First-principles data

orthorhombic ZnBeTe₂ [Pmn2₁] was studied in r2SCAN+rVV10, where its energy above the convex hull equals 13 meV atom⁻¹, its cohesive energy per atom equals 3.13 eV/atom, its density equals 5.45 g/cm^3 and its formation energy with SOC equals -0.475 eV/atom.
tetragonal MgYPd₂ [P4/mmm] was studied in HSE06, where its ΘD (elastic) equals 275.2 K.
A free-standing 2D crystal of 1T-tantalum ditelluride [P3̄m1] (2 layers thick) was studied in r2SCAN+D3(BJ), where its cleavage energy Ecl equals 0.4 J/m2.
orthorhombic U₂Ta₃Ge₄ [Pnma] was studied in r2SCAN, where its heat of formation equals -0.5 eV/atom.
Te on the Zn site in cubic ordered Cd₀.₇₅Zn₀.₂₅Te [P4̄3m] was studied in HSE06, where its transition level ε(+/2+) measured from the VBM equals 0.24 eV, its transition level ε(+/2+) measured down from the CBM equals 1.47 eV, its transition level ε(0/+) measured from the VBM equals 0.42 eV, its transition level ε(0/+) measured down from the CBM equals 1.29 eV, its transition level ε(-/0) measured from the VBM equals 1.47 eV and its transition level ε(-/0) measured down from the CBM equals 0.24 eV.
Within HSE06 + SOC, electrons in CsCu2ICl2 [P21/m] is found to have a thermopower at 600 K for a doping level of 1e+18 cm⁻³ of -466 μV K⁻¹, a thermopower at 600 K for a doping level of 1e+19 cm⁻³ of -271 μV K⁻¹ and a thermopower at 600 K for a doping level of 1e+20 cm⁻³ of -106 μV K⁻¹.
monoclinic SrGaGe₃ [P2₁/m] was studied in r2SCAN, where its free-carrier plasma energy without interband screening equals 3.30 eV, its minimum unscreened ħω_p over polarizations equals 2.86 eV, its lowest bulk plasmon energy equals 14.32 eV, its solar energy absorption of an opaque layer equals 54 %, its visible transmittance T_vis at a film thickness of 10 nm equals 24 % and its spectral width of the hyperbolic regime equals 0.02 eV.
D011 nickel trialuminide was studied in r2SCAN, where its cell volume per atom equals 14 Å³ per atom.
Within HSE06, orthorhombic Pb₂HfSnO₆ [Imm2] (fixed Pb₂HfTiO₆ cell) is found to have a calculated E_gap of 2.8 eV.
monoclinic La₆(B₃O₉)(BO₃)₃ [Pm] (temperature: 300) was studied in HSE06, where its c-axis κl at T = 300 K obtained by solving the BTE at the HSE06 level equals 1.52 W m⁻¹ K⁻¹.
Within r2SCAN+rVV10, trigonal HfP₂O₆Cl₂ [P3̄m1] (remark: The exfoliation energy lies outside the usual range, so it may be wrong) is found to have an electron affinity EEA of the free-standing monolayer of 2.32 eV, a single-layer thickness (outermost atoms, center to center) of 7.23 Å, a strain ε of the layer when freed from the bulk of -1.3 %, a basal spacing of the crystal of 6.61 Å and a minimum interatomic separation between neighbouring layers of 3.21 Å.
Within r2SCAN with HSE06 band edges, Dy incorporated on the Sr sublattice in tetragonal Sr₂CuGaO₃S [P4/nmm] (Wyckoff position 2c at (0.25, 0.25, 0.18)) (remark: 4f levels left out) is found to have a transition level ε(0/+) measured from the VBM of 2.04 eV and a transition level ε(0/+) measured down from the CBM of 0.02 eV.
mitrofanovite Pt₃Te₄ was studied in r2SCAN+rVV10 (remark: without LO-TO splitting), where its highest optical phonon frequency at Γ equals 161 cm^-1. In experiments on Pt3Te4 (R-3m), the highest zone-centre phonon is 187.2 cm⁻¹ (film, Raman).
Within r2SCAN+rVV10, glassy Ge₀.₁₇As₀.₁₈Sb₀.₀₉Se₀.₅₆ (remark: a learned potential made the glass) is found to have a density of 4.559 g/cm^3, a Young's modulus (Y) of 18.370 GPa, a mean coordination of 2.627, a mean nearest-neighbour bond distance of 2.460 Å and a formation energy of -0.128 eV/atom.
orthorhombic Cs₂TlUCl₆ [Pmmn] was studied in r2SCAN+U, where its on-site magnetic moment m_U equals 2.70 μ_B.
RbAu2PSe4 [I222] (at 1.5 GPa) was studied in WC (remark: doubtful: it relaxed to a cell whose proportions differ from the given one's by over 8%), where its cell volume per atom equals 26 Å³ per atom.